DFT results

Crystal	Symmetry	Case	experiment	Functional	Remark	Result
InAlAsSb	No. 25	uniaxial strain ∥ [010]: +2.4%, transverse dimensions constant	-	HISS+SOC	-	theoretical smallest direct gap 0.932 eV; energy relative to the unstrained cell 5.601 meV/atom; uniaxial stress, positive in tension 2.611 GPa
monoclinic Cu2GeS3	-	v_S defect, Wyckoff position 4a at (0.38, 0.42, 0.12), chemical potentials most favourable to the defect	-	r2SCAN with HSE06 band edges	further charges may be stable	formation energy with Fermi level at valence band top (charge 0) 1.20 eV
ScGeNbO6	P42nm	-	-	DFT-r2SCAN	-	strongest infrared line 230 cm-1; strongest infrared line's intensity 2580 km/mol; total infrared intensity 12864 km/mol; highest polar longitudinal frequency 804 cm-1
Mg5Pd3Zn	P63/mcm	-	-	DFT-r2SCAN	-	plasma frequency 5.72 eV; rms Fermi velocity 7.28 ×10⁵ m/s; resistivity times mean free path 12.0 ×10⁻¹⁶ Ω m²; lowest plasma frequency 5.57 eV; highest plasma frequency 6.02 eV; resistivity times mean free path along best axis 10.8 ×10⁻¹⁶ Ω m²
Ba2IrIn6	No. 164	recoil-free γ-ray resonance absorption by iridium-193	-	DFT-r2SCAN	-	isomer shift against Ir metal (Ir) -0.35 mm/s
RbBrO3	No. 160	-	-	DFT-HSE06	-	theoretical band gap 5.41 eV
Na3Ca2TcO6	No. 12	-	-	DFT-r2SCAN	-	mean Bader charge (Na) 0.86 e; mean Bader charge (Ca) 1.53 e; mean Bader charge (Tc) 2.26 e; mean Bader charge (O) -1.32 e
Sc4Rh2InGa	R-3m	-	-	DFT-r2SCAN	-	interband ε2 (0.5 eV) 71; interband ε2 (0.75 eV) 41; interband ε2 (1 eV) 15; interband ε2 (1.25 eV) 8.9; interband ε2 (1.5 eV) 7.4; interband ε2 (2 eV) 5.7
Co2NiSi	No. 119	-	-	DFT-r2SCAN	-	field gradient Vzz (Ni) 2.42 ×10²¹ V/m²; field gradient's asymmetry (Ni) 0.00; quadrupole coupling size (Ni) 9.46 MHz; highest NQR line (Ni) 4.73 MHz; field gradient Vzz (Si) -0.10 ×10²¹ V/m²; field gradient's asymmetry (Si) 0.00
CDO-type zeolite SiO2	Cmcm	-	SiO2 (P42/mnm): optical gap 8.75 eV (single crystal, 290 K, optical absorption threshold); SiO2 (amorphous, fused silica): band gap 9.0 eV (298 K)	DFT-HSE06	-	theoretical least direct gap 7.32 eV; theoretical band gap with spin-orbit coupling 7.32 eV
SrLaPd2	No. 123	-	-	PET-MAD-S 1.6 (machine-learned potential)	-	bulk modulus 52 GPa
TlAuSnTe2	No. 13	-	-	r2SCAN+rVV10	-	band centre from the Fermi level (filled shells, Sn 5s) -6.78 eV; electrons per atom (filled shells, Sn 5p) 2.2; band centre from the Fermi level (filled shells, Sn 5p) -3.60 eV; electrons per atom (filled shells, Te 5s) 1.8; band centre from the Fermi level (filled shells, Te 5s) -11.49 eV; electrons per atom (filled shells, Te 5p) 4.3
Ca3HfZr2N6	No. 12	free carriers (electrons)	-	HSE06 + spin-orbit coupling	-	Seebeck coefficient at 300 K (doping 1e+18 per cm³) -471 μV/K; Seebeck coefficient at 300 K (doping 1e+19 per cm³) -276 μV/K; Seebeck coefficient at 300 K (doping 1e+20 per cm³) -108 μV/K; Seebeck coefficient at 300 K (doping 1e+21 per cm³) -28 μV/K
Ag3TaS4	P-43m	Ti on Ta's site, in the growth that favours it most	-	r2SCAN+rVV10 with HSE06 band edges	further charges may be stable	formation energy with Fermi level in mid gap 0.14 eV
RbCmS4	No. 125	-	-	r2SCAN+rVV10	-	field gradient Vzz (Rb) -4.46 ×10²¹ V/m²; field gradient's asymmetry (Rb) 0.00; quadrupole coupling size (Rb) 14.4 MHz; highest NQR line (Rb) 7.20 MHz; field gradient Vzz (S) 25.6 ×10²¹ V/m²; field gradient's asymmetry (S) 0.05
Ca3Al2Sn2	No. 71	-	-	DFT-r2SCAN	-	bulk modulus 44 GPa
SrIr	No. 194	-	-	DFT-r2SCAN	-	nearest neighbours (Ir–Ir) 2.41 Å; nearest neighbours (Sr–Ir) 3.20 Å
Ti6GeBi2	No. 189	-	-	DFT-r2SCAN	-	mean Bader charge (Ti) 0.96 e; mean Bader charge (Ge) -2.33 e; mean Bader charge (Bi) -1.73 e
CuNb3O8	No. 14	Mg_Cu defect	-	r2SCAN with HSE06 band edges	further charges may be stable	zero phonon line (hole capture at charge 0) 1.52 eV; relaxation energy (hole capture at charge 0) 0.33 eV; mean phonon energy (hole capture at charge 0) 77 meV; lower bound on the Huang Rhys factor (hole capture at charge 0) 4.2; classical barrier to nonradiative capture (hole capture at charge 0) 1.09 eV; emission peak if radiative (hole capture at charge 0) 1.19 eV
ScFeC2	No. 38	(001) biaxial strain, ε = +1.6%	-	DFT (LDA)	-	orbital moment of the most magnetic element 0.022 μB; energy relative to the unstrained cell 4.743 meV/atom; mean in-plane stress, positive in tension 4.810 GPa
chalcopyrite ZnSiSb2	-	H_i defect	-	r2SCAN+rVV10 with HSE06 band edges	-	transition level above valence band (+1/-1) 0.25 eV; transition level below conduction band (+1/-1) 0.92 eV
YSc2Ag3	No. 123	-	-	DFT-r2SCAN	-	elastic constant (C11) 110 GPa; elastic constant (C12) 69.2 GPa; elastic constant (C13) 68.1 GPa; elastic constant (C33) 115 GPa; elastic constant (C44) 38.6 GPa; elastic constant (C66) 42.7 GPa
TlBa2(OH)7	No. 15	free holes	-	HSE06 + spin-orbit coupling	The holes are so heavy that they may hop rather than move in bands, which the calculation assumes	Seebeck coefficient at 900 K (doping 1e+18 per cm³) 785 μV/K; Seebeck coefficient at 900 K (doping 1e+19 per cm³) 586 μV/K; Seebeck coefficient at 900 K (doping 1e+20 per cm³) 388 μV/K; Seebeck coefficient at 900 K (doping 1e+21 per cm³) 186 μV/K
NaFe3O5	No. 196	-	-	r2SCAN+U	-	theoretical least direct gap 2.71 eV